1. Cu4ZnFeGe2S8 (space group Amm2): r²SCAN attenuation length at a wavelength of 30.4 nm from time-dependent DFT 54.7 nm, attenuation length at a wavelength of 58.4 nm from time-dependent DFT 15.1 nm, reflectivity at 30.4 nm (TDDFT) 0.24 %, reflectivity at 58.4 nm (TDDFT) 9.9 %
2. Y6As2Te3Se (space group C2/m): r2SCAN+rVV10 worst-axis ρ0λ 39.2 ×10⁻¹⁶ Ω m²
3. IrPd3Pt12 (space group P4/mmm): r²SCAN worst-axis ρ0λ 8.77 ×10⁻¹⁶ Ω m²
4. face-centered cubic Al(110) on rhombohedral NaHF2(01-12): r2SCAN+rVV10 (remark: this method failed a lab check: work of separation) work of separation (WoS) 0.297 J/m^2
5. V3NiIr2 (space group Cmmm): r²SCAN total DOS at the Fermi energy calculated with SOC 0.85 per eV per atom, cohesive energy per atom with spin-orbit coupling (SOC) 5.67 eV per atom
6. BiWO4 (space group Cmcm): r2SCAN+U magnetic moment 0.17 Bohr magnetons per atom
7. LaMnCo2 (space group R-3m): optPBE-vdW near-Fermi-level density of states (DOS, window half-width ≈ 0.2 eV) 1.023 states/eV per atom, avg. Fermi velocity vF 2.196 10⁵ m/s, spin polarization near EF -42.14 %, largest local magnetic moment (spin contribution) 2.186 μB
8. CrGeTe3 (space group R-3), neutral Te vacancy, Te-rich: r2SCAN+rVV10 E_form 1.85 eV
9. beta-diindium triselenide (space group R-3m): optB86b-vdW mean atomic volume 25.4 Å³ per atom; vs measured: volume 27.85 Å³/atom (diffraction)
10. Pd7Ge (space group Fm-3m): r²SCAN theoretical density 11.42 g cm⁻³, E_compound − E_competing phases 49 meV per atom, cohesive energy (E_coh) 4.25 eV per atom, density of states at the Fermi level 1.22 per eV per atom
11. F-43m CdSe(110) on Cc Cu2SiSe3(010): r2SCAN+rVV10 work of separation (WoS) 0.36 J/m^2, shortest interatomic distance across the interface 2.38 Å, interface dipole -0.36 eV
12. Ba2La2CuAgO8 (space group Amm2): BEEF-vdW (remark: doubtful: it includes the strain energy of another functional's geometry) ΔHf -2.15 eV per atom
13. amorphous As29Ge16Si13Te42: r2SCAN+rVV10 (remark: a learned potential made the glass; this method failed its lab check; its conductivities tend to be low) thermal conductivity at 600 K from Allen-Feldman theory 0.131 W/(m·K)
14. Rb3CuCl5 (space group Ibam): r2SCAN+rVV10 energy above hull (E_hull) 23 meV per atom, cohesive energy (E_coh) 3.26 eV per atom, theoretical density 3.12 g cm⁻³
15. Al0.6875Ga0.3125As0.375P0.625/Al0.25Ga0.75As0.5625P0.4375 on AlP(001): HSE06+SOC CBO (Al0.25Ga0.75As0.5625P0.4375 − Al0.6875Ga0.3125As0.375P0.625) 0.264 eV, VBO (Al0.6875Ga0.3125As0.375P0.625 − Al0.25Ga0.75As0.5625P0.4375) -0.367 eV, calculated bandgap of Al0.6875Ga0.3125As0.375P0.625 1.945 eV, calculated bandgap of Al0.25Ga0.75As0.5625P0.4375 1.843 eV
16. LiNaAl2S4 (space group I-4): PBEsol lowest ω_opt(Γ) (< 0 if imaginary) 106.1 cm-1, mean high-frequency relative permittivity 4.246, polarization-averaged long-wavelength refractive index 2.061, birefringence n∥ − n⊥ relative to the optic axis 0.018